Simulation summary

formula & space group & case & method & remark & result & experimental value \\
\hline
magnesium metavanadate (MgV2O6) & C2/m & -1.6% (001) biaxial strain & r2SCAN & doubtful: this method may have relaxed the cell to another structure than the given one & average volume per atom 12.8 Å^3/atom & unstrained MgV2O6 (C2/m): volume = 11.28 Å³/atom (diffraction) \\
TbCr2Si2 & I4/mmm & - & r2SCAN & - & lightness in the CIE L*a*b* color space 77; CIELAB a* 3; CIELAB b* 9; chroma C* 9 & - \\
W2Mo4C5Si & P3m1 & Sb substituting for Si, 1 in 4 & r2SCAN & - & ΔE_sub 2.52 eV & - \\
Rh6In5Al & Cmmm & - & r2SCAN & - & unscreened free-carrier plasma energy ħω_p 4.75 eV; minimum unscreened plasma energy over polarizations 4.67 eV; lowest-energy plasmon 16.47 eV; α_s (opaque sample) 47 %; daylight transmittance of a 10 nm film 31 %; spectral extent of optical hyperbolicity 0.00 eV & - \\
Pb2O3 & R-3 & O vacancy, in equilibrium with the phases into which the crystal would decompose & r²SCAN+rVV10 with HSE06 band edges & further charges may be stable & charge-state +2 formation energy (E_F at the VB maximum) -0.11 eV; charge-state +1 formation energy (E_F at the VB maximum) 0.90 eV; charge-state 0 formation energy (E_F at the VB maximum) 1.69 eV; charge-state -1 formation energy (E_F at the VB maximum) 3.55 eV; charge-state -2 formation energy (E_F at the VB maximum) 5.24 eV & - \\
B7N4Sb3 & I-4m2 & - & PET-OMat-S (machine-learned potential) & without LO-TO splitting & highest-frequency Γ mode without LO–TO splitting 1054 cm-1 & - \\
copper titanium telluride Cu2TiTe3 & C2/m & electrons in the conduction band & r²SCAN with spin–orbit coupling & The undoped crystal's own electrons and holes change the coefficient by 10 μV/K or more up to 10²⁰ per cm³ at 300 K, up to 10²⁰ at 600 K and up to 10²¹ at 900 K, and the second set's often at heavier doping and lower temperature too. Those values, of which some even have their sign reversed, hang on the overlap, and on giving electrons and holes the same relaxation time. r2SCAN can close a real gap & Seebeck coefficient (1e+18 cm⁻³ doping, 300 K) 20 μV K⁻¹; Seebeck coefficient (1e+20 cm⁻³ doping, 300 K) -122 μV K⁻¹; Seebeck coefficient (1e+21 cm⁻³ doping, 300 K) -22 μV K⁻¹ & - \\
cobalt tin sulfide CoSnS & P21/c & - & HSE06 & - & theoretical electronic band gap 0.41 eV & - \\
Pd8SiTe2 & C2/m & - & r2SCAN & - & average volume per atom 16.5 Å^3/atom & - \\
strontium lanthanum fluoride Sr2LaF7 & R3m & - & r2SCAN & - & average volume per atom 15.2 Å^3/atom & - \\
SrTa2O6 & P4/mmm & - & r2SCAN & - & bulk modulus B 217 GPa & - \\
zirconium tantalum carbide Zr2TaC2 & C2/c & - & r2SCAN & - & mass per unit volume 8.71 g/cc; decomposition energy ΔE_d (compound minus competing phases) 48 meV atom⁻¹; E_coh per atom 7.73 eV atom⁻¹; D(E_F) 0.32 per eV per atom & - \\
Rb2U2O7 & P21/c & - & r2SCAN & - & elastic constant C46 -11.5 GPa & - \\
Cu2ZnSiS2Te2 & C2 & - & SCAN+rVV10 & - & harmonic mean of the directional hole effective masses 0.379 m_e & - \\
Ni4AuGa3 & P4/mmm & - & r2SCAN & - & electric field gradient (EFG) V_zz at nickel nuclei -2.66 ×10²¹ V/m²; nickel electric field gradient (EFG) asymmetry parameter 0.22; magnitude of the Ni quadrupole coupling constant 10.4 MHz; highest NQR transition frequency for Ni 5.25 MHz & - \\
strontium copper aluminum selenide SrCuAlSe3 & P21/m & - & r2SCAN & - & formation energy -1.20 eV atom⁻¹ & - \\
CaZrSi2O7 & C2 & O vacancy, site 2b at 0 0.23 0.5 & r²SCAN with HSE06 band edges & further charges may be stable & (+2/0) level relative to the valence band maximum 3.98 eV; (+2/0) level's depth below the conduction band minimum 2.61 eV & - \\
HfZr2Pd2 intermetallic & P4/mbm & - & r2SCAN & - & theoretical band gap with SOC 0.00 eV & - \\
iron nickel phosphide Fe7Ni5P4 & P1 & - & r2SCAN & - & iron 3d density of states at the Fermi energy per eV per iron atom 0.68; nickel 3d density of states at the Fermi energy per eV per nickel atom 0.43; phosphorus 3p density of states at the Fermi energy per eV per phosphorus atom 0.19 & - \\
Td-WTe2 (001) on a hexagonal LaGa2 (10-12) substrate & - & - & r²SCAN+rVV10 & - & ideal work of separation 1.05 J/m²; shortest distance across the interface 2.99 Å; contact potential difference (CPD) 2.10 eV & - \\
lithium manganese tantalum sulfide Li4Mn3TaS8 & R-3m & - & r2SCAN & - & magnetic moment on the tantalum atom 0.07 μ_B & - \\
C15 NdPt2 (110) on a cubic CdSe (110) substrate & - & - & r²SCAN+rVV10 & this method failed a lab check: work of separation & ideal work of separation 1.52 J/m² & - \\
Sr4CaS5 & I4/mmm & at 600 K & r²SCAN+rVV10 & - & median mean free path of heat-carrying phonons 23 nm; median heat-carrier speed 2.7 km/s; median lifetime of heat-carrying phonons 8.0 ps & - \\
Au2GaTa2Se4 & P3m1 & - & r²SCAN+rVV10 & - & free-carrier plasma frequency 2.99 eV; square root of the mean-square Fermi velocity 4.19 ×10⁵ m/s; ρλ 26.0 ×10⁻¹⁶ Ω m²; lowest plasma frequency ω_p 0.26 eV; plasma frequency along the direction where it is highest 3.66 eV; resistivity × MFP along the best axis 17.4 ×10⁻¹⁶ Ω m² & - \\
La5Sb4S & Immm & - & r²SCAN+rVV10 & - & Fermi-level density of states g(E_F) in the presence of SOC 0.28 per eV per atom & - \\
RbOsO4 & I41/a & - & r2SCAN & - & magnitude of the spin contribution to the osmium magnetic moment in the presence of SOC 0.29 μ_B & - \\
cesium aluminum sulfide CsAlS2 & C2/c & - & r2SCAN & - & magnetic moment per atom 0.00 μB/atom & - \\
francium nickel chloride Fr2NiCl5 & P4/mmm & - & r²SCAN+U+rVV10 & - & average partial charge on francium by Bader partitioning 0.89 e; average partial charge on nickel by Bader partitioning 1.17 e; average partial charge on chlorine by Bader partitioning -0.59 e & - \\
La4MgSi3O13 & P63 & - & r2SCAN & - & energy above the hull (EAH) 0.0 meV atom⁻¹; E_coh per atom 6.75 eV atom⁻¹; mass per unit volume 5.23 g/cc & - \\
fcc Ag (111) on a monoclinic BeP2 (110) substrate & - & - & r²SCAN+rVV10 & this method failed a lab check: work of separation & ideal work of separation 1.08 J/m² & - \\
V3Ru4Cu & R-3m & - & r2SCAN & - & ε″ (interband, 0.5 eV) 39; ε″ (interband, 0.75 eV) 59; ε″ (interband, 1 eV) 59; ε″ (interband, 1.25 eV) 66; ε″ (interband, 1.5 eV) 60; ε″ (interband, 2 eV) 47 & - \\
hafnium titanium oxide Hf7TiO16 & P1 & holes in the valence band & HSE06 with spin–orbit coupling & - & Seebeck coefficient (1e+18 cm⁻³ doping, 300 K) 617 μV K⁻¹; Seebeck coefficient (1e+19 cm⁻³ doping, 300 K) 421 μV K⁻¹; Seebeck coefficient (1e+20 cm⁻³ doping, 300 K) 238 μV K⁻¹; Seebeck coefficient (1e+21 cm⁻³ doping, 300 K) 110 μV K⁻¹ & - \\